With HSE06 hybrid DFT, we obtain for trigonal KCu2ScB2S6 (P-3, #147) a heat of formation of -0.94 eV per atom.
With r2SCAN meta-GGA, we obtain for amorphous Fe66Co22B12 (remark: a learned potential made the glass; some cells are partly ordered; this method failed its lab check) a lattice component of the thermal conductivity at room temperature of 0.97 W m-1 K-1.
Calculations on the (1 1 0) facet of tetragonal germanium disulphide (I-42d, #122) (terminated by a half-occupied layer of Ge over S) with r2SCAN meta-GGA yield a computed surface gap of 1.99 eV.
Calculations on rhombohedral Rh2IrPd (R-3m, #166) with r2SCAN meta-GGA yield an ε′(633 nm) of -32 and an imaginary part of the dielectric function at 633 nm of 32.
With r2SCAN meta-GGA, we obtain for orthorhombic TaCr2Pt8 (Immm, #71) a total magnetic moment per atom of 0.00 μB/atom.
Calculations on the (0 4 1) facet of orthorhombic SrCa2Ag (Cmcm, #63) with r2SCAN meta-GGA yield a workfunction of 2.55 eV.
Calculations on orthorhombic KLiUTe3 (Cmcm, #63) with r2SCAN+rVV10 yield a me* along c of 3.6 mₑ, a me* along a of 7.7 mₑ and an electron effective mass along b of 11 mₑ.
With HSE06 hybrid DFT, we obtain for MgGeO3 (Pbca) a computed min. direct gap of 4.99 eV. Experimentally, it has an optical gap of 5.68 eV (polycrystal, 295 K, diffuse reflectance).
Calculations on orthorhombic Gd5Lu3O12 (I2_12_12_1, #24) with r2SCAN meta-GGA yield an average on-site force constant of Gd of 249 N/m, an average on-site force constant of Lu of 228 N/m and an average on-site force constant of O of 160 N/m.
Calculations on monoclinic PaOI3 (C2/m, #12) with r2SCAN+rVV10 yield a heat of formation of -1.89 eV per atom.
Calculations on Si substituting for Ge in Ni5SnGe (P4/mmm) (1 in 4) with r2SCAN meta-GGA yield a lattice constant a of 3.725 Å, a unit-cell edge length c of 6.388 Å, an average distance from the dopant site to its 8 nearest neighbors of 2.278 Å and a relative variation of the volume per atom of -0.815 %.
With PET-OMat-S (machine-learned potential), we obtain for CdIn4P4S (R3m) a mean atomic volume of 26.4 Å³/atom.
With r2SCAN meta-GGA, we obtain for tetragonal Y2Cu4InGe3 (P-4m2, #115) a zz component of the Y electric-field-gradient tensor in its principal axis system of 4.09 ×10²¹ V/m², a ηQ(Y) of 0.46, a zz component of the In electric-field-gradient tensor in its principal axis system of -12.7 ×10²¹ V/m², a ηQ(In) of 0.00, an unsigned quadrupole coupling constant (QCC) of In of 237 MHz and a highest ν_NQR(In) of 39.4 MHz.
Calculations on Fe on Cu's site in CuAl3As2Se2 (P-4m2) (in the growth that favours it most) with r2SCAN with HSE06 band edges yield a formation energy in the +1 charge state with the Fermi level at the valence band maximum of -0.35 eV and a formation energy in the 0 charge state with the Fermi level at the valence band maximum of 0.91 eV.
Calculations on a H–vacancy defect pair (H_i–V_O) in beta-gallium sesquioxide (C2/m, #12) with HSE06 hybrid DFT (remark: the atom fills the vacancy) yield a (3+/+) defect level above the top of the valence band of 2.26 eV and a (3+/+) defect level below the bottom of the conduction band of 1.92 eV.
With r2SCAN+rVV10, we obtain for triclinic C8H12F6N4O6S2Zn (P-1, #2) an avg. Bader charge (Zn) of 1.47 e, an avg. Bader charge (C) of 1.07 e, an avg. Bader charge (O) of -1.39 e, an avg. Bader charge (N) of -1.37 e, an avg. Bader charge (H) of 0.07 e and an avg. Bader charge (S) of 3.50 e.
With r2SCAN+rVV10, we obtain for orthorhombic BaCaMgBi2 (Cmc2_1, #36) (T = 600 K) a 50% quantile of the κL-weighted phonon frequency distribution of 34 1/cm and a 90% quantile of the κL-weighted phonon frequency distribution of 78 1/cm.
With r2SCAN meta-GGA, we obtain for monoclinic Ca2Ru2BP2 (C2/m, #12) a Ca 3d PDOS at EF (states/eV/Ca atom) of 0.19, a Ru 4d PDOS at EF (states/eV/Ru atom) of 0.41, a B 2p PDOS at EF (states/eV/B atom) of 0.15 and a P 3p PDOS at EF (states/eV/P atom) of 0.22.
With r2SCAN meta-GGA, we obtain for the (0 0 1) facet of orthorhombic ZrNiSi (Pnma, #62) (terminated by Zr over Si) a workfunction of 3.44 eV.
With HSE06 hybrid DFT, we obtain for K2Zr2O5 (Pnna) a computed VBM–CBM gap of 5.62 eV.
Calculations on the (010) surface of BiPO4 (P21/m) with r2SCAN+rVV10 yield a surface ionization energy of 7.53 eV.
Calculations on monoclinic Fe2Ni8As (C2/m, #12) with r2SCAN meta-GGA yield a first-neighbor distance r(Fe–Ni) of 2.42 Å, a smallest nickel–nickel separation d_min of 2.45 Å and a first-neighbor distance r(Ni–As) of 2.47 Å.
Calculations on the (1 0 0) facet of tetragonal BaMgBiH (P4/nmm, #129) (thickness t = 9.4 Å) with HSEsol yield a computed minimum direct band gap of 1.645 eV.
Calculations on the (1 0 3) facet of tetragonal Ba3Sc2O6 (I4/mmm, #139) (terminated by Ba over 2 O) with r2SCAN meta-GGA yield a position of filled surface states above the valence band edge of 0.26 eV, a depth of empty surface states below the conduction band minimum of 0.28 eV and a tensile surface stress τ averaged over in-plane directions of 0.6 N/m.